When Be₄MoV (space group P6₃mc, No. 186) is calculated with r2SCAN, the volume is 10.0 Å^3/atom.
We ran r2SCAN on HV₂ (space group Ibam, No. 72) and found that its volume is 9.6 Å^3/atom.
We ran r2SCAN on H₃HfIr (space group Cmcm, No. 63) and found that its volume is 8.7 Å^3/atom.
When 3R-CuGaO₂ (+2% biaxial strain in the (0001) plane) is calculated with LDA, the volume is 10.9 Å^3/atom. When unstrained CuGaO2 (R-3m) is measured, the volume is 11.32 Å³/atom (diffraction).
We ran r2SCAN+U on AgF₇V (space group C2/m, No. 12) and found that its volume is 12.8 Å^3/atom.
We ran r2SCAN on Ag₂In (space group R3̄m, No. 166) and found that its volume is 19.4 Å^3/atom.
We ran PBEsol on B1 HNa and found that its volume is 13.8 Å^3/atom. As measured, HNa (Fm-3m) has a volume of 14.53 Å³/atom (diffraction).
When BrCl₃InK₃ (space group Pm3̄m, No. 221) is calculated with r2SCAN, the volume is 32.7 Å^3/atom.
We ran r2SCAN+U+rVV10 on Br₆CdMn₂ (space group P3̄1m, No. 162) and found that its volume is 27.5 Å^3/atom.
When AuEu₂Rh₃ (space group R3̄m, No. 166) is calculated with r2SCAN, the volume is 19.0 Å^3/atom.
We ran r2SCAN on LaPt₅ (space group P6/mmm, No. 191) and found that its volume is 18.7 Å^3/atom. Experiment gives it a volume of 18.42 Å³/atom (diffraction).
We ran r2SCAN on Ac2NiPd (space group Pmma) and found that its volume is 26.9 Å^3/atom.
We ran r2SCAN on Al5C3N (space group R-3m) (no spin) and found that its volume is 11.3 Å^3/atom. Measurements on Al5C3N (P63mc) find a volume of 11.22 Å³/atom (diffraction).
We ran r2SCAN on CoCsScTe₃ (space group Cmcm, No. 63) and found that its volume is 33.9 Å^3/atom.
When rock-salt SrTe (space group Fm3̄m, No. 225) is calculated with PBEsol, the volume is 36.2 Å^3/atom.
We ran r2SCAN on InO₄V (space group Cmcm, No. 63) and found that its volume is 13.6 Å^3/atom. In the lab, it shows a volume of 13.53 Å³/atom (diffraction).
When hexagonal delafossite CuO₂Y is calculated with LDA, the volume is 14.6 Å^3/atom.
We ran PET-OMAD-S (machine-learned potential) on L12 Al₃Sc (space group Pm3̄m, No. 221) (-4.5% biaxial strain in the (110) plane) and found that its volume is 15.8 Å^3/atom.
We ran PBE+D3(BJ) on GaSb (at 6 GPa) and found that its volume is 26.2 Å^3/atom.
We ran r2SCAN+U on CoCs₂O₄Sr (space group P2₁/m, No. 11) and found that its volume is 21.1 Å^3/atom.
When AlCa₂Ru₂ (space group Immm, No. 71) is calculated with r2SCAN, the volume is 20.8 Å^3/atom.
When ZrSb (space group P63/mmc) is calculated with r2SCAN+rVV10, the volume is 25.3 Å^3/atom.
When Zr2HS3Br3 (space group Cm) is calculated with r2SCAN+rVV10, the volume is 25.1 Å^3/atom.
When SrAg2Sn2 (space group I4/mmm) is calculated with PBEsol, the volume is 24.8 Å^3/atom. As measured, it has a volume of 25.58 Å³/atom (diffraction).